Computed values

GGA-PBEsol gives tetragonal Ir2 Pd1 Zr1 in P4/mmm a compression modulus of 263 GPa.
r²SCAN predicts that the (100) surface of SrNi2P2 in I4/mmm (11.7 Å film) has a WF of 3.70 eV.
HSE gives monoclinic C40H26K2O8 in C2/c a theoretical direct gap E_g^dir of 3.36 eV and a theoretical E_g^SOC of 3.35 eV.
HSE predicts that NiSi2 in Fm-3m (+2% biaxial strain in the (001) plane) has a density of states within about 0.2 eV of the Fermi energy of 0.234 states/eV per atom, a mean Fermi speed of 7.639 10⁵ m/s, a strain-induced change in total energy of 3.706 meV per atom and a mean in-plane normal stress in the tension-positive convention of 2.413 GPa.
SCAN+rVV10 predicts that orthorhombic As2 B3 In2 Sb3 in Imm2 has a volume per atom of 21.7 Å3/atom.
r2SCAN+rVV10 gives Nb2Se9 in C2/c a dE_g/dP of -97.3 meV/GPa, a theoretical hydrostatic deformation potential of the gap (dE_g/dlnV) of 1.77 eV, a theoretical dE_g^dir/d ln V of 1.83 eV and a bulk modulus of 18.2 GPa.
r²SCAN gives chalcopyrite CdSiAs2 a magnetization M of 0.00 μB/atom.
r²SCAN predicts that the (11-20) surface of Ti2Be3Ge in P63/mmc has a γ_surf of 2.18 J/m².
r2SCAN+rVV10 predicts that the (100) facet of orthorhombic Bi1 H1 O6 Se2 in Cmc21 (outermost layer 2 O, subsurface BiHSe2O2) has a γ_surf of 0.30 J/m².
a hybrid's calculation of manganese's light (HSE06 ΔSCF on r2SCAN+U's structure, scaled to measurement) predicts that BaYZn3GaO7 in P63mc has a luminescence energy of divalent manganese of 2.11 eV.
r²SCAN predicts that NiPdZnIn in F-43m has a number of 5s electrons per indium atom in filled states of 1.2, a normalized first moment of the occupied In 5s projected density of states about E_F of -6.70 eV, a number of 5p electrons per indium atom in filled states of 2.7 and a normalized first moment of the occupied In 5p projected density of states about E_F of -3.75 eV.
r²SCAN gives hexagonal Li1 O2 Y1 in P63/mmc a theoretical VBM–CBM gap of 3.90 eV.